{"formula": "KMnVBr6", "sg": "C2/c", "xc": "r²SCAN+SOC", "spin magnetization [T]": 0.29}
{"formula": "cubic ReTeS", "sg": "#216", "xc": "DFT (r2SCAN)", "B_0 [GPa]": 80}
{"formula": "Mg4TeSe3", "sg": "P-43m", "xc": "DD-r²SCANH with spin-orbit coupling", "computed E_gap [eV]": 3.66}
{"formula": "β-Al₀.₂₅Ga₁.₇₅O₃–β-AlIn₀.₂₅Ga₀.₇₅O₃ heterointerface, strained to β-Al₀.₂₅Ga₁.₇₅O₃ (2̄01)", "xc": "a dielectric-dependent hybrid+SOC", "conduction band offset E_c(β-AlIn₀.₂₅Ga₀.₇₅O₃) − E_c(β-Al₀.₂₅Ga₁.₇₅O₃) [eV]": 0.449, "computed band gap of β-Al₀.₂₅Ga₁.₇₅O₃ [eV]": 5.306, "computed band gap of β-AlIn₀.₂₅Ga₀.₇₅O₃ [eV]": 5.776}
{"formula": "TiTa5", "sg": "C2/m", "xc": "r²SCAN+rVV10", "D(E) averaged from about 0.2 eV below to about 0.2 eV above E_F [states/eV per atom]": 1.412}
{"formula": "tetragonal Sr₂Cu₃AuSb₄", "sg": "#115", "xc": "DFT (r2SCAN)", "average imaginary part of the interband relative permittivity (800–2500 nm)": 16}
{"formula": "monoclinic Fe₂Pd₈In", "sg": "#12", "xc": "DFT (r2SCAN)", "magnetization M [μB per atom]": 0.76}
{"formula": "NbN(100) [Fm3̄m] on a HfO₂(111) [Fm3̄m] substrate", "xc": "r²SCAN+rVV10", "remark": "this method failed a lab check: work of separation", "W_sep [J m⁻²]": 1.46}
{"formula": "HfSnSeS2", "sg": "Pnma", "xc": "r²SCAN+rVV10, with faces that a learned potential relaxed and DFT didn't", "formation energy of a 5 nm nanoparticle from MLIP-relaxed slabs (no DFT relaxation) [eV atom⁻¹]": -1.189}
{"formula": "tetragonal Sc₄PtIn₃", "sg": "#123", "xc": "DFT (r2SCAN)", "AFM ordering temperature (T_N) [K]": 170, "mean-field ordering temperature [K]": 295, "Curie-Weiss temperature θ_CW [K]": 265, "energy width of the spin-wave spectrum [meV]": 702}
{"formula": "half-Heusler lanthanum platinum bismuthide", "xc": "r²SCAN+rVV10", "C_abs/V of a small sphere in water (400–700 nm) [μm²/μm³]": 16, "C_abs/V of a small sphere in water (700–1350 nm) [μm²/μm³]": 2.0}
{"formula": "aluminium arsenide", "case": "under biaxial strain of -1.5% in the (001) plane", "xc": "DFT-PBEsol", "cell volume per atom [A^3/atom]": 22.6, "measured": "unstrained AlAs (F-43m): volume = 22.67 Å³/atom (diffraction)"}
{"formula": "triclinic TiGeSn₂S₄Se₄", "sg": "#1", "xc": "r²SCAN+D3(BJ)", "mean separation ⟨d⟩ between titanium and its 6 closest neighbors [Å]": 2.539}
{"formula": "tetragonal CaNi₂Sb₂", "sg": "#139", "xc": "DFT (r2SCAN)", "unscreened Drude plasma frequency ħω_p [eV]": 4.82, "lowest of the three principal unscreened plasma energies [eV]": 4.40, "position of the lowest plasmon resonance [eV]": 15.00, "percentage of solar radiation absorbed by an opaque slab [%]": 48, "daylight transmission at 10 nm thickness [%]": 34, "hyperbolic window width [eV]": 0.00}
{"formula": "tetragonal Y₂HfPt₂", "sg": "#127", "xc": "DFT (r2SCAN)", "reflection dip wavelength λ_dip [nm]": 400, "dip reflectance [%]": 39}
{"formula": "stannite Cu2CdSiTe4", "sg": "I-42m", "case": "+2.4% biaxial strain in the (110) plane, other dimensions held", "xc": "DFT (r2SCAN)", "hole effective mass (harmonic mean over directions) [m_0]": 0.192, "ΔE vs. the undeformed cell [meV/atom]": 11.54, "⟨σ_∥⟩ (tension positive) [GPa]": 2.672}
{"formula": "monoclinic Tl₂(C₂H₂O₄)(C₂O₄)", "sg": "#14", "xc": "hybrid DFT (HSE06)", "computed E_gap [eV]": 4.11}
{"formula": "melt-quenched amorphous Hf₀.₆₆Si₀.₂₁Al₀.₁₃O₁.₉₃₅", "xc": "r²SCAN+rVV10", "remark": "a learned potential made the glass", "mass per unit volume [g/cc]": 7.195, "modulus of elasticity in tension [GPa]": 124.486, "mean coordination of the cations": 5.532, "avg. bond length [Å]": 2.001, "E_form [eV atom⁻¹]": -3.486}
{"formula": "BaCa5", "sg": "P4/mmm", "xc": "DFT (r2SCAN)", "E_coh per atom [eV atom⁻¹]": 2.06, "crystal density [g/cc]": 2.01}
{"formula": "tetragonal Sc₂ZrNbO", "sg": "#123", "xc": "DFT (r2SCAN)", "second-order elastic constant C11 [GPa]": 187, "second-order elastic constant C12 [GPa]": 97.5, "second-order elastic constant C13 [GPa]": 90.6, "second-order elastic constant C33 [GPa]": 191, "second-order elastic constant C44 [GPa]": 88.4, "second-order elastic constant C66 [GPa]": 73.7}
{"formula": "lorenzenite (Na₂Ti₂Si₂O₉)", "xc": "r²SCAN+SOC", "VB spin splitting [meV]": 0.00, "linear spin-splitting coefficient for holes [eV Å]": 0.00, "energy separation of the spin-split conduction bands [meV]": 0.00, "linear spin-splitting coefficient of the conduction band [eV Å]": 0.00}
{"formula": "tetragonal Nb₂AuSn", "sg": "#139", "xc": "DFT (r2SCAN)", "mean atoms-in-molecules (AIM) charge on Nb [e]": 0.74, "mean atoms-in-molecules (AIM) charge on Au [e]": -1.37, "mean atoms-in-molecules (AIM) charge on Sn [e]": -0.12}
{"formula": "rhombohedral cesium hexafluoroiodate(V)", "sg": "#148", "case": "under biaxial strain of +1% in the (101̄0) plane", "xc": "DFT-PBEsol", "static k value": 8.3}
{"formula": "orthorhombic YRhGe", "sg": "#63", "xc": "DFT (r2SCAN)", "imaginary dielectric function ε_2 (interband only) at 3 eV": 11, "imaginary dielectric function ε_2 (interband only) at 5 eV": 8.3}
{"formula": "hexagonal Ba₃ScB₉O₁₈", "sg": "#176", "xc": "hybrid DFT (HSE06)", "high-frequency dielectric constant": 2.83, "index of refraction": 1.68, "double refraction": 0.112, "normal-incidence reflectance below the band gap": 0.065, "electronic polarisability [Å³ per formula unit]": 33.0}
{"formula": "La2HfO5", "sg": "Pnma", "case": "at 300 K", "xc": "DFT (r2SCAN)", "median speed of heat-carrying phonons along the lowest-κ direction [km/s]": 2.1, "median phonon lifetime (heat-carrying modes, minimum-κ direction) [ps]": 38}
{"formula": "monoclinic Ba₆PdP", "sg": "#12", "xc": "r²SCAN+rVV10", "η_Q(P)": 0.26}
{"formula": "tetragonal YNiRhSi₂", "sg": "#119", "xc": "DFT (r2SCAN)", "bulk resistivity times mean free path along the axis where the product is largest [×10⁻¹⁶ Ω m²]": 24.4}
{"formula": "triclinic InGeTaS₅", "sg": "#2", "case": "(11̄1) surface plane, terminated by S over 2 S", "xc": "DFT (r2SCAN)", "outward shift δz of outer S atoms with respect to mid-slab [Å]": 0.03}
{"formula": "orthorhombic ScCu₂Si", "sg": "#63", "xc": "DFT (r2SCAN)", "C_abs/V of a small sphere in water (400–700 nm) [μm²/μm³]": 16, "C_abs/V of a small sphere in water (700–1350 nm) [μm²/μm³]": 5.9}
{"formula": "triclinic Hf₂ON₂", "sg": "#1", "case": "Al substituting for Hf (Al(Hf)), 1a site, fractional coordinates 0.3, 0.04, 0.75, growth limit where the defect forms most readily", "xc": "r²SCAN with HSE06 band edges", "remark": "further charges may be stable", "ΔE_f(q = 0) with the Fermi energy at the VBM [eV]": 3.40, "ΔE_f(q = -1) with the Fermi energy at the VBM [eV]": 3.83}
{"formula": "orthorhombic Nb₃WMo₂", "sg": "#65", "case": "(100) surface plane, film thickness 9.0 Å", "xc": "hybrid DFT (HSE06)", "remark": "doubtful: the cells may differ in a second way, such as a distortion that only some of them made, so their differences needn't come from the stated change", "E_vac − E_F [eV]": 4.55}